First-principles data

YScCmSbO₇ (Imma) | DFT-r2SCAN | energy above the convex hull 0.0 meV atom⁻¹ | crystal binding energy relative to isolated atoms 6.28 eV atom⁻¹ | mass density 7.17 g/cm^3 | total magnetic moment 0.00 μB per formula unit | E_form (SOC) -3.145 eV atom⁻¹
P4̄m2 InGaP₂(100) [zincblende (110)]/P2₁3 RuSi(110) interface | r2SCAN+rVV10 | work of interfacial separation 2.05 J m⁻² | minimum distance across the interface d_min 2.30 Å | interfacial dipole energy -0.97 eV
perovskite BiSrO₃ | r2SCAN shifted to the HSE06 gap | long-wavelength refractive index 2.50 | ion-clamped dielectric constant 6.23 | refractive index n (λ = 589 nm) 4.59 | long-wavelength Δn 0.054 | birefringence (λ = 589 nm) 0.474 | threshold energy for direct absorption of 1 per micrometer 2.02 eV
RhTaGe (F4̄3m), at 600 K | DFT-r2SCAN | 50% quantile of the κ_L-weighted phonon frequency distribution for a 100 nm grain size 98 cm⁻¹ | 90% quantile of the κ_L-weighted phonon frequency distribution for a 100 nm grain size 175 cm⁻¹
AcCrP₂O₈ (P3̄) | r2SCAN+U shifted to the HSE06 gap | RI at 589 nm (polarization ⊥ c) 1.78 | refractive index along the c axis at 589 nm 1.80
In2SiPo (I-42d), (101) surface | r2SCAN+rVV10 (remark: may be polar) | surface energy γ 0.7 J m⁻²
RbSiH₂ (C2) | r2SCAN+D4 | static ε_r 5
CuNiTe (F4̄3m), -3% biaxial strain in the (001) plane, other dimensions held | DFT-r2SCAN | mean NN distance 2.472 Å | minimum first-shell distance around Ni 2.472 Å | first-shell Ni bond distance (max.) 2.472 Å
GaMnCa₂S₅ (Cmc2₁), at 300 K | DFT-r2SCAN | 50% thermal conductivity accumulation frequency 65 cm⁻¹ | 90% thermal conductivity accumulation frequency 163 cm⁻¹
ReNbS₂Te₂ (Imm2) | PET-MAD-S 1.6 (machine-learned potential) | V/N 23 Å³/atom
Zr₂WS₄Se₂ (P6̄m2) | r2SCAN+D3(BJ) | calculated bandgap 0.0 eV
CrSiAsO (Pmc2₁), at 600 K | DFT-r2SCAN | lattice thermal conductivity κ_L in the a direction 1.5 W/m·K | b-direction phonon thermal conductivity k_ph 1.2 W/m·K | κ_L,c 1.3 W/m·K
MgZrZn2 (P4/mmm), (110) surface, 8.7 Å film | DFT-PBEsol | E_vac − E_F 3.9 eV
BaCrB₂O₆ (P1̄) | r2SCAN+U | shear modulus 41.5 GPa | modulus of elasticity in tension 110 GPa | lateral contraction ratio ν 0.32 | mass density 4.32 g/cm^3 | B 85.2 GPa | universal elastic anisotropy (A_U) 5.0
Pt₅LaGe₂ (Immm) | DFT-r2SCAN | N(E_F) including spin-orbit coupling 0.49 per eV per atom
C₁₀H₈Br₄CdN₂ (P2₁/c), (001) facet, H termination above H, from the bulk band edges | DFT-HSE06 | conduction band minimum below the vacuum level 2.2 eV
IrCeSi (P2₁3) | DFT-r2SCAN | interband ε_2 at 0.5 eV 29 | interband ε_2 at 0.75 eV 31 | interband ε_2 at 1 eV 32 | interband ε_2 at 1.25 eV 29 | interband ε_2 at 1.5 eV 27 | interband ε_2 at 2 eV 22
cubic yttrium sesquioxide (Ia3̄), substitutional Zr on the Y site (Zr_Y), site 8a at 0 0 0, in the growth that favours it most | r2SCAN with HSE06 band edges (remark: further charges may be stable) | E_form at the VBM (q = +1) -4.19 eV | E_form at the VBM (q = -1) 6.19 eV
W₂YNaO₈ (I4̄) | DFT-r2SCAN | avg. Bader vol. (Na) 7.9 Å³ | avg. Bader vol. (Y) 12.2 Å³ | avg. Bader vol. (W) 9.9 Å³ | avg. Bader vol. (O) 13.9 Å³
CuY₄S₂ (Cmcm) | DFT-r2SCAN | electric field gradient V_zz at Cu -4.12 ×10²¹ V/m² | Cu quadrupolar asymmetry parameter η_Q 0.26 | Cu quadrupolar coupling constant C_Q (absolute value) 21.9 MHz | highest-frequency Cu NQR line 11.1 MHz | electric field gradient V_zz at S -0.24 ×10²¹ V/m² | S quadrupolar asymmetry parameter η_Q 0.59
Cu₅Na₂Si₄O₁₄ (P1̄) | DFT-r2SCAN | calculated bandgap 1.6 eV
CsCl-type ruthenium monoaluminide, -4.5% uniaxial strain along [111] | DFT-r2SCAN | softest optical mode frequency at q = 0 (negative if unstable) 309.4 cm⁻¹ | phonon-limited basal-plane resistivity at room temperature 6.994 micro-ohm cm | phonon-limited electrical resistivity ρ_c at room temperature 6.483 micro-ohm cm | total EPC strength λ 0.389 | 300 K electron mean free path 8.797 nm; vs experimental value: unstrained RuAl (Pm-3m): resistivity 14.3 μΩ cm (polycrystal, 300 K, van der Pauw)
Ti₂PtBa₄O₁₀ (Cmce) | DFT-r2SCAN | calculated smallest same-k valence-to-conduction gap with SOC 2.32 eV
Hf₂Sc₃Sb₃ (P6₃/mcm) | DFT-r2SCAN | density of states at the Fermi energy 0.49 per eV per atom
ZrPm₂Cs₂Se₆ (C2/m) | r2SCAN+rVV10 shifted to the HSE06 gap | long-wavelength refractive index 2.37 | ion-clamped dielectric constant 5.63 | refractive index n (λ = 589 nm) 2.62 | long-wavelength Δn 0.186 | birefringence (λ = 589 nm) 0.312 | threshold energy for direct absorption of 1 per micrometer 2.87 eV
MnZnLa₂O₆ (R3̄) | r2SCAN+U | energy above the convex hull 0.0 meV atom⁻¹ | mass density 6.95 g/cm^3
palmierite-type barium orthovanadate, substitutional N on the O site (N_O), site 6c at 0 0 0.33, in the growth that favours it most | r2SCAN with HSE06 band edges (remark: further charges may be stable) | defect formation energy at mid-gap 1.94 eV
TiHf₂S₅Se (Cm) | PET-OMat-S+D3(BJ) (machine-learned potential) | V/N 21 Å³/atom
PrVO3 (P21/c) | r2SCAN+U | energy above the convex hull 0.0 meV atom⁻¹ | mass density 6.62 g/cm^3 | total magnetic moment μ_tot excluding 4f electrons 0.00 μB per formula unit; vs experimental value: PrVO3 (perovskite, Pnma): density 6.759 g/cm³ (from unit-cell volume)
SnS2 (Fd-3m), neutral S vacancy, S-rich | DFT-r2SCAN | energy of formation 2.1 eV
Fe₃V (Fm3̄m) | DFT-r2SCAN | ε_1 at 633 nm 11 | imaginary part of the dielectric constant at a wavelength of 633 nm 21
La2RhAg (R3m) | DFT-r2SCAN | interband ε_2 at 0.5 eV 78 | interband ε_2 at 0.75 eV 38 | interband ε_2 at 1 eV 30 | interband ε_2 at 1.25 eV 18 | interband ε_2 at 1.5 eV 20 | interband ε_2 at 2 eV 17